First-principles data

SrTa$_2$N$_2$ in P$\bar{3}$m1, No. 164 by r2SCAN → ρ$_{calc}$ 10.95 g/cm³, energy relative to the most stable decomposition products 285 meV atom⁻¹, cohesive energy per atom 6.32 eV per atom, D(E$_F$) 0.56 per eV per atom
Fe$_3$Zn in Fm$\bar{3}$m, No. 225 by r2SCAN → ρ$_{calc}$ 7.96 g/cm³, cohesive energy per atom 3.82 eV per atom, D(E$_F$) 0.373 per eV per atom
Heusler YPd$_2$Sn by LDA → DOS within ~0.2 eV of E$_F$ 0.505 states/eV per atom, average electron speed at the Fermi level 5.066 10⁵ m/s
Pr$_4$N$_2$Se$_3$ in C2/c, No. 15 by HSE06 (remark: 4f levels left out) → calculated E$_{gap}$ 2.14 eV
NbWSe2Te2 in P3m1 by r2SCAN (remark: doubtful) → DOS within ~0.4 eV of E$_F$ 0.429 states/eV per atom
RbVBr$_3$ in P6$_3$/mmc, No. 194 by PBE → ρ$_{calc}$ 3.98 g/cm³, energy relative to the most stable decomposition products -31 meV atom⁻¹, cohesive energy per atom 3.32 eV per atom
Ba(N$_3$)I in I4/mmm, No. 139 by r2SCAN → highest zone-centre vibrational wavenumber excluding the longitudinal-optical (LO) shift 2216 cm-1
hcp Re in P6$_3$/mmc, No. 194, ε$_{biax}$ = +2.4% in the (0001) plane by EAM (force field) → lowest optical-branch frequency at the BZ center (negative for an imaginary mode) 134.1 cm-1
GaAl$_2$P$_3$ in P3m1, No. 156, ε$_{biax}$ = -2.4% in the (0001) plane by PBEsol+D3 → directionally averaged hole effective mass (harmonic mean) 0.299 m_e
ordered Mg$_{0.5}$Zn$_{0.5}$Se in R$\bar{3}$m, No. 166 by PBEsol (remark: doubtful: the gap is so narrow that the bands may be inverted) → directionally averaged hole effective mass (harmonic mean) 0.558 m_e
PdPt$_3$Se$_4$ in Cmmm, No. 65 by r2SCAN+rVV10 → bulk elastic modulus 114 GPa
α-SrCN$_2$ by r2SCAN+rVV10 → calculated E$_{gap}$ 3.96 eV
OsO$_2$ in P4$_2$/mnm, No. 136, 5 GPa by PBE → lowest optical-branch frequency at the BZ center (negative for an imaginary mode) 152.6 cm-1
ordered Sn$_{0.5}$Si$_{0.5}$O$_2$ in Pnc2, No. 30 by PBE+D3 (remark: doubtful: it includes the strain energy of another functional's geometry) → ΔH$_f$ -1.95 eV per atom
Mg$_3$Sb$_2$ in P$\bar{3}$m1, No. 164, 2 GPa by PET-OMAD-S (machine-learned potential) → bulk elastic modulus 50 GPa; vs measured: Mg3Sb2 (trigonal CaAl2Si2-type, P-3m1) at ambient pressure: bulk modulus 38 GPa (300 K, equation of state fit to powder XRD)
KInTe2 in I4/mcm by PET-OMAD → temperature derivative of pressure at constant volume and 300 K from a machine-learned interatomic potential 1.04 MPa/K
Heusler MgPd$_2$In by r2SCAN, from the optical spectrum → intraband plasma frequency 8.01 eV
Lu2O2S in P-3m1 by rev-vdW-DF2 → ρ$_{calc}$ 8.92 g/cm³, energy relative to the most stable decomposition products -92 meV atom⁻¹; vs measured: density 9.02 g/cm³ (hexagonal)
K$_2$MnBr$_2$F$_4$ in C2/m, No. 12 by r2SCAN+U → ρ$_{calc}$ 3.19 g/cm³
AlB2-type TiB2 in P6/mmm by PBE → DOS within ~0.2 eV of E$_F$ 0.126 states/eV per atom
PbPdO$_2$ in Imma, No. 74 by r2SCAN+rVV10 → volume 14.9 Å^3/atom; vs measured: volume 15.05 Å³/atom (diffraction)
Rb$_2$K$_4$O$_3$ in C2/m, No. 12 by r2SCAN → ρ$_{calc}$ 3.02 g/cm³, cohesive energy per atom 2.61 eV per atom
Na$_2$SrV$_3$O$_9$ in P2$_1$/c, No. 14 by r2SCAN+U (remark: the magnetic order is undecided) → maximum local moment m$_{max}$ 0.68 μ_B, saturation magnetization 0.06 T
LiCrSnSe$_4$ in P2/m, No. 10 by r2SCAN+rVV10 → ρ$_{calc}$ 5.26 g/cm³, energy relative to the most stable decomposition products 15 meV atom⁻¹, cohesive energy per atom 3.63 eV per atom
Na2PdSb in F-43m by PBEsol → Allen–Dynes logarithmic average frequency 6.5 meV, clean-limit London penetration depth 53 nm, clean-limit coherence length 278 nm, superconducting gap anisotropy on the Fermi surface 15 %, electron–phonon coupling constant times mean square phonon energy 49 meV²
RbLaO$_2$ in R$\bar{3}$m, No. 166 by HSE06@PBE → calculated E$_g$^dir 4.930 eV
CoFeF6 in P21/c, transition: Néel by r2SCAN+U fit to orders, mean field → mean-field Néel temperature T_N from energy mapping 583 K
Bi$_2$AlReO$_8$ in Pm, No. 6 by r2SCAN, of the electrons alone, at long wavelengths → refractive index (RI) 1.885, refractive index anisotropy (Δn) 0.120
Ni9As in P4/m by PBE → ρ$_{calc}$ 8.99 g/cm³, energy relative to the most stable decomposition products 34 meV atom⁻¹, cohesive energy per atom 4.62 eV per atom, D(E$_F$) 1.66 per eV per atom
GeS in P2$_1$3, No. 198 by r2SCAN, of the electrons alone, at long wavelengths → refractive index anisotropy (Δn) 0.000, refractive index (RI) 3.072; vs measured: GeS (Pnma): refractive index 3.48 (at 589 nm)
Ba$_6$N$_2$Te$_3$ in R$\bar{3}$c, No. 167 by r2SCAN+rVV10 → magnetization M 0.00 μ_B/atom
TiNbV$_2$N$_4$ in P3m1, No. 156, ε$_{biax}$ = -3% in the (0001) plane by r2SCAN → calculated E$_{gap}$ 0.00 eV